Formula & Symmetry & Functional & Remark & ΔH$_f$ [eV atom⁻¹] & experiment \\
\hline
rhombohedral CsO$_3$Br & No. 160 & SevenNet-0 (machine-learned potential) & - & -0.7 & formation enthalpy -374.5 kJ/mol (single crystal, 298 K) \\
cubic ScMgRh$_2$ & No. 225 & PBEsol & - & -0.8 & - \\
hexagonal YCu$_2$ & No. 191 & PBE & - & -0.3 & - \\
Heusler YCu$_2$In & No. 225 & LDA & - & -0.4 & - \\
tetragonal CdGeO$_3$ & No. 122 & r²SCAN & - & -1.5 & - \\
orthorhombic YSeI & No. 59 & rev-vdW-DF2 & - & -1.7 & - \\
KZnSn & P4/nmm & r²SCAN & - & -0.1 & - \\
monoclinic CrSiAs & No. 12 & r²SCAN & - & 0.0 & - \\
rhombohedral Ba$_3$Pb$_5$S$_8$ & No. 166 & r2SCAN+rVV10 & - & -1.3 & - \\
KFeCl4 & P1 & r2SCAN+U+rVV10 & - & -1.5 & - \\
cubic ZrAl$_3$ & - & LDA & - & -0.5 & ZrAl3 (D023 tetragonal (tI16), I4/mmm): formation enthalpy -206.4 kJ/mol (298 K, solution calorimetry in liquid Al) \\
hexagonal TaGaP & No. 189 & LDA & doubtful: it includes the strain energy of another functional's geometry & -0.3 & - \\
monoclinic Ag$_2$In$_2$SiSe$_6$ & No. 9 & r2SCAN+rVV10 & - & -0.5 & - \\
orthorhombic W$_2$CrB$_4$ & No. 71 & r²SCAN & - & -0.3 & - \\
monteponite (CdO) & - & rSCAN & doubtful: it includes the strain energy of another functional's geometry & -1.3 & formation enthalpy -1.338 eV/atom (monteponite) \\
tetragonal MoTi$_2$N$_3$ & No. 139 & PBEsol & - & -1.4 & - \\
orthorhombic CsBaSb & No. 62 & r2SCAN+rVV10 & - & -1.0 & - \\
rhombohedral Sb$_2$S$_3$ & No. 166 & r2SCAN+rVV10 & - & -0.2 & Sb2S3 (amorphous): formation enthalpy -151 kJ/mol (298 K, orange form) \\
LaTe3 & Pm-3m & PBE & - & -0.7 & - \\
tetragonal Tl$_4$SiO$_4$ & No. 86 & r²SCAN & - & -1.5 & - \\
orthorhombic SiH$_3$I & No. 36 & r2SCAN+D4 & - & -0.1 & - \\
LiCaCd & Cmcm & r²SCAN & - & -0.3 & - \\
D022 NbAl$_3$ & No. 139 & PET-OMat-S (machine-learned potential) & - & -0.4 & - \\
cubic Rb$_2$TiBr$_6$ & No. 225 & r2SCAN+rVV10 & - & -1.7 & formation enthalpy -1517 kJ/mol, or -1.747 eV/atom \\
triclinic Cd$_6$Ti$_6$O$_{17}$(TeO$_3$) & No. 1 & r²SCAN & - & -2.4 & - \\
hexagonal ordered Cs$_{0.5}$Na$_{0.5}$H & No. 194 & r2SCAN+rVV10 & - & -0.2 & - \\
triclinic Na$_6$Nb$_3$SbO$_4$(PO$_4$)$_6$ & No. 1 & r²SCAN & - & -2.4 & - \\
hexagonal KAuPo & No. 194 & r²SCAN & - & -0.6 & - \\
orthorhombic Y$_4$Rh$_4$Si$_7$ & No. 51 & r²SCAN & - & -1.0 & - \\
orthorhombic Th$_2$MnAl$_4$ & No. 63 & r²SCAN & - & -0.4 & - \\
Pd2Au7P & P-6m2 & r²SCAN & - & -0.1 & - \\
triclinic Ca$_2$ZrSi$_3$O$_{10}$ & No. 2 & r²SCAN & - & -3.3 & - \\